DFT results

1. Fe2(SeO3)3 (space group P63/m): vdW-DF2 cell volume per atom 15 A^3/atom [experiment: volume = 14.04 Å³/atom (293 K, diffraction)]
2. Li2AgAs (space group P63/mmc): DFT-HSE06 cell volume per atom 17 A^3/atom
3. Y4CoBi (space group P21/c): DFT-r2SCAN cell volume per atom 27 A^3/atom
4. Sr4Bi2N (space group Cmmm): r2SCAN+rVV10 cell volume per atom 30 A^3/atom
5. InGa2N2As (space group Imm2): PET-OMAD-S (machine-learned potential) cell volume per atom 16 A^3/atom
6. ScSeH (space group P-6m2): PET-OMat-S (machine-learned potential) cell volume per atom 14 A^3/atom
7. V5Mo (space group P-3m1): DFT-PBEsol cell volume per atom 13 A^3/atom
8. Mn4Fe2Ga3 (space group C2/m): DFT-r2SCAN cell volume per atom 13 A^3/atom
9. Zr4PtCu (space group I422), -1% biaxial strain in the (100) plane: EAM (force field) cell volume per atom 20 A^3/atom
10. YScZn6 (space group P4/mmm): DFT-r2SCAN cell volume per atom 17 A^3/atom
11. BeCd2S3 (space group P3m1): DFT-PBEsol cell volume per atom 21 A^3/atom
12. C4H6N4O3Se2 (space group P-1): r2SCAN+D4 cell volume per atom 11 A^3/atom
13. Mg4SnS4Te (space group R3m): PET-OMat-S (machine-learned potential) cell volume per atom 21 A^3/atom
14. MgIr2In4 (space group R-3m): DFT-r2SCAN cell volume per atom 23 A^3/atom
15. MoSn2 (space group I4/mcm): rSCAN cell volume per atom 21 A^3/atom
16. A15 Ta3Pt: DFT-r2SCAN cell volume per atom 17 A^3/atom